1. H$_{2}$HgF$_{4}$ (C2/m, monoclinic): HSE06+BSE binding energy of the lowest zero-momentum exciton 1.774 eV, spectral position of the lowest-energy bright exciton 4.173 eV, refractive index n at 589 nm with electron-hole interaction 1.646
2. SiO2 (C2221), at 6 GPa: HSE06+BSE binding energy of the lowest zero-momentum exciton 1.117 eV, refractive index n at 589 nm with electron-hole interaction 1.628 [expt.: SiO2 (phase not stated) at ambient pressure: refractive index = 1.55 (average index); SiO2 (α-quartz, P3121) at ambient pressure: exciton binding energy = 0.6 eV (single crystal, approximate, absorption edge minus first exciton peak)]
3. RbCsSbF$_{5}$ (Amm2, orthorhombic): G0W0+BSE binding energy of the lowest zero-momentum exciton 1.617 eV, spectral position of the lowest-energy bright exciton 6.225 eV, refractive index n at 589 nm with electron-hole interaction 1.588
4. GaSBr (Amm2, orthorhombic): HSE06+BSE binding energy of the lowest zero-momentum exciton 0.528 eV, spectral position of the lowest-energy bright exciton 2.925 eV, refractive index n at 589 nm with electron-hole interaction 2.221
5. CS$_{2}$ (Pbcn, orthorhombic), at 1.5 gigapascals: HSE06+BSE binding energy of the lowest zero-momentum exciton 1.750 eV
6. Ta$_{2}$MgO$_{6}$ (C2/m, monoclinic): HSE06+BSE binding energy of the lowest zero-momentum exciton 1.243 eV, spectral position of the lowest-energy bright exciton 4.970 eV, refractive index n at 589 nm with electron-hole interaction 2.081 [expt.: Ta2MgO6 (P42/mnm): refractive index = 2.07 (in the basal plane, direct focusing in a polarizing microscope)]
7. AlAgSiO$_{4}$ (I$\bar{4}$, tetragonal): HSE06+BSE binding energy of the lowest zero-momentum exciton 1.226 eV, spectral position of the lowest-energy bright exciton 3.547 eV, refractive index n at 589 nm with electron-hole interaction 1.730
8. CaO$_{2}$ (C2/c, monoclinic): HSE06+BSE binding energy of the lowest zero-momentum exciton 3.076 eV, spectral position of the lowest-energy bright exciton 4.867 eV, refractive index n at 589 nm with electron-hole interaction 1.849 [expt.: CaO2 (tetragonal, I4/mmm): refractive index = 1.895 (at 589 nm)]
9. hexagonal La$_{2}$O$_{3}$, uniaxial [11$\bar{2}$0] strain of -3%: HSE06+BSE (remark: doubtful) binding energy of the lowest zero-momentum exciton 0.500 eV, refractive index n at 589 nm with electron-hole interaction 2.190 [expt.: unstrained La2O3 (P-3m1): refractive index = 2.03 (at 589 nm, only one index listed)]
10. BaSeSO$_{6}$ (R3, rhombohedral): HSE06+BSE binding energy of the lowest zero-momentum exciton 2.801 eV, spectral position of the lowest-energy bright exciton 3.641 eV, refractive index n at 589 nm with electron-hole interaction 1.662
11. ZnGaF5 (Immm), -3% uniaxial strain along [100]: HSE06+BSE binding energy of the lowest zero-momentum exciton 1.329 eV, refractive index n at 589 nm with electron-hole interaction 1.526
12. ZrNa$_{2}$F$_{6}$ (P$\bar{3}$1m, trigonal): HSE06+BSE binding energy of the lowest zero-momentum exciton 3.848 eV, spectral position of the lowest-energy bright exciton 6.102 eV, refractive index n at 589 nm with electron-hole interaction 1.517